First-principles data

Compound; Space group; System; observed; Theory; Result
B3 beryllium telluride; -; +2% uniaxial deformation along [111]; -; PBEsol; "Poisson's ratio (Voigt–Reuss–Hill average) 0.215; polycrystalline longitudinal elastic wave velocity v_l 4.694 km s⁻¹; v_t (polycrystal) 2.827 km s⁻¹; θ_D from the mean sound velocity 330.5 K"
UReB4; Cmmm; -; -; r²SCAN; mean atomic volume 10.3 A^3/atom
Lu3Pd3Bi2As; P-62m; -; -; a learned potential, quasi-harmonic to first order, on a structure that the potential relaxed and DFT didn't; "mean linear thermal expansivity at 300 K calculated with a machine-learned force field (MLFF) 17.4 ×10⁻⁶ K⁻¹; average Grüneisen parameter at 300 K from a machine-learning potential 2.67; thermal pressure coefficient at 300 K from a machine-learning potential 5.18 MPa/K; axial thermal expansivity along a at T = 300 K using a machine-learned force field 16.4 ×10⁻⁶ K⁻¹; linear thermal expansivity parallel to b at T = 300 K (machine-learned force field) 16.4 ×10⁻⁶ K⁻¹; coefficient of linear thermal expansion parallel to c at 300 K (machine learning force field) 19.4 ×10⁻⁶ K⁻¹"
YOTeBr; P4/nmm; -; -; r²SCAN+rVV10, from the optical spectrum; ω_p,intra 3.72 eV
Pt2Si3; P-3m1; -; -; r²SCAN; "N(E) within ~0.2 eV of E_F 0.416 states/eV per atom; isotropically averaged Drude plasma energy 7.231 eV; ħω_p,ab 7.646 eV; c-axis unscreened plasma energy 6.317 eV; directionally averaged resistivity–mean free path product 8.824 10⁻¹⁶ Ω m²; ab-plane ρ × λ 8.141 10⁻¹⁶ Ω m²"
silicon carbide; R-3m; -; "SiC (mixed 4H and 6H, P63mc): density = 3.21 g/cm³ (ceramic, sintered with 1.5 wt% C added, about 0.6 wt% O in powder); SiC (phase not stated): cohesive energy = 6.34 eV per atom (bulk 3D crystal)"; PBE; "ρ 3.08 g/cc; E_coh 6.24 eV atom⁻¹"
silver subfluoride (Ag2F); -; -; -; PBEsol; c-axis resistivity–mean free path product 70.19 10⁻¹⁶ Ω m²
PdFe3; Fm-3m; -; PdFe3 (Pm-3m): volume = 13.91 Å³/atom (diffraction); r²SCAN; mean atomic volume 12.9 A^3/atom